DFT results

compound, space group, system, measured, functional, remark, result
Al2In2PAsSb2, Cm, "-1.5% [100] uniaxial strain, lateral dimensions fixed", -, r²SCAN, without LO-TO splitting, highest phonon wavenumber at q = 0 (without LO–TO splitting) 362 cm^-1
iron silicide Fe5Si, P-3m1, biaxially strained by +0.5% in the (0001) plane, -, DFT-LDA, -, density of states within about 0.2 eV of the Fermi energy 1.028 states/eV per atom; spin polarization P close to the Fermi level 11.22 %; maximum atom-resolved spin moment 2.275 μB
Ca9Zn(AsO4)6(O2), P1, -, -, "derived from HSE06, and from the study of self-trapping (r²SCAN+rVV10, with the carrier's self-interaction removed), with any spin-orbit correction", -, theoretical band gap (including any spin-orbit correction) minus the self-trapped hole level depth 1.21 eV
Zr4AlC2S, P-6m2, -, -, r²SCAN, -, superconducting transition temperature for μ* = 0.10 0.00 K; superconducting transition temperature for μ* = 0.16 0.00 K
rubidium potassium osmium oxide Rb3K2OsO6, C2/m, -, -, r²SCAN, -, μ0M 0.055 T
aluminum sulfide AlS, R-3m, -, -, r²SCAN+rVV10, -, incompressibility 35 GPa
yavapaiite-type BaTi(PO4)2, -, -, -, r²SCAN, -, stiffness coefficient c44 48.8 GPa; stiffness coefficient c55 38.5 GPa; stiffness coefficient c66 54.8 GPa; stiffness coefficient c15 -19.3 GPa; stiffness coefficient c25 -16.0 GPa; stiffness coefficient c35 -8.1 GPa
lithium americium antimonide Li4AmSb2, R-3m, -, -, r²SCAN, -, μ0M 0.52 T; P(EF) 100 %
NiAsF, P2_1, -, -, r²SCAN, -, stiffness coefficient c44 62.4 GPa; stiffness coefficient c55 34.1 GPa; stiffness coefficient c66 52.7 GPa; stiffness coefficient c15 -0.1 GPa; stiffness coefficient c25 -3.8 GPa; stiffness coefficient c35 -1.6 GPa
copper nickel oxide Cu3NiO6, Cmmm, -, -, r²SCAN+U, -, 450 nm reflectance 45 %; 550 nm reflectance 41 %; 633 nm reflectance 47 %; 650 nm reflectance 48 %
YPdGa intermetallic, Pnma, -, -, r²SCAN, -, incompressibility 103 GPa
LiBaPb2 intermetallic, P2_1/m, -, -, r²SCAN, -, NN Li–Pb separation 2.84 Å; NN Ba–Pb separation 3.70 Å
Mg5Pd4Al, P4/mmm, -, -, r²SCAN, -, colour parameter L* 87; CIELAB a* 1; CIELAB b* 4; colour coordinate C* (CIELAB) 4
HfTiAsP, P-3m1, -, -, rev-vdW-DF2, -, density of states within about 0.2 eV of the Fermi energy 0.290 states/eV per atom
rubidium potassium osmium oxide RbKOs2O8, I-4m2, -, -, HSE, -, theoretical minimum direct band gap 1.59 eV
MnCm6Si2S14, P3, -, -, r²SCAN, -, largest sphere-integrated spin magnetic moment 6.71 μB
TiSi (001)/Bi2Se3 (0001) interface, -, -, -, r²SCAN+rVV10, this method failed a lab check: work of separation, work of separation 0.91 J/m^2
La2Ru2Zn, C2/c, -, -, r²SCAN, -, "optical dielectric constant (real part, 633 nm) 4.6; imaginary dielectric function ε2(633 nm) 24"
Sc3Ru2Al intermetallic, P4/mmm, "(110) face, 9.1 Å thick", -, HSE, -, theoretical band-gap energy 0.00 eV
Ti2Nb3 intermetallic, I4/mmm, -, -, "r²SCAN, from the Fermi surface", -, ⟨ħω_p⟩ 4.45 eV
orthorhombic Bi2SiO5, Cmc2_1, CB electrons, -, HSE06 + SOC, -, Seebeck coefficient α for a doping density of 1e+18/cm³ at 600 K -566 uV/K; Seebeck coefficient α for a doping density of 1e+19/cm³ at 600 K -368 uV/K; Seebeck coefficient α for a doping density of 1e+20/cm³ at 600 K -178 uV/K; Seebeck coefficient α for a doping density of 1e+21/cm³ at 600 K -34 uV/K
W2NCl8, P-1, -, -, r²SCAN+U+rVV10, -, stiffness coefficient c24 2.0 GPa; stiffness coefficient c25 -1.7 GPa; stiffness coefficient c26 -3.7 GPa; stiffness coefficient c34 -5.0 GPa; stiffness coefficient c35 -3.5 GPa; stiffness coefficient c36 1.3 GPa
lithium samarium telluride LiSmTe2, R-3m, -, -, r²SCAN, doubtful: the cell isn't fully relaxed, density of states within about 0.4 eV of the Fermi energy 0.757 states/eV per atom; spin polarization P close to the Fermi level 63.62 %; maximum atom-resolved spin moment 5.154 μB
NbRuCo2, P4/mmm, -, -, PET-OMat-S (machine-learned potential), -, incompressibility 224 GPa
Ta2C (01-11)/cubic ZnS (110) interface, -, -, -, r²SCAN+rVV10, this method failed a lab check: work of separation, work of separation 1.69 J/m^2
BaMoO4, C2/m, -, "BaMoO4 (I41/a): volume 16.67 Å³/atom (298 K, diffraction)", r²SCAN, -, volume per atom 18.8 Å³/atom
Sc4FeAl3, Im-3m, (211) surface, -, r²SCAN, -, work function 3.25 eV
Pr2(HPO3)3·H2O, P2_1/c, -, -, r²SCAN, -, electron effective mass at 22° from [101] 4.7 m₀; electron effective mass along the b axis 11 m₀; electron effective mass along [10−1] 38 m₀
LaMg9Ag3 intermetallic, C2/m, -, -, r²SCAN, -, spectral extent of optical hyperbolicity 0.00 eV; average imaginary part of the interband relative permittivity (800–2500 nm) 52
hexagonal Sb2Te, -, -, -, r²SCAN+rVV10, -, Sb 5s orbital occupancy per atom 1.8; Sb 5s-band center vs. EF (occupied states) -9.47 eV; Sb 5p orbital occupancy per atom 3.0; Sb 5p-band center vs. EF (occupied states) -3.69 eV; Te 5s orbital occupancy per atom 1.9; Te 5s-band center vs. EF (occupied states) -11.84 eV
4H-SiC, -, Cl substituting for C complexed with an O interstitial defect, -, HSE, shallow levels aren't counted, most positive stable charge state 3 e; minimum stable charge -1 e
CeCu2Al3 intermetallic, P6/mmm, -, -, r²SCAN, -, volume per atom 17.2 Å³/atom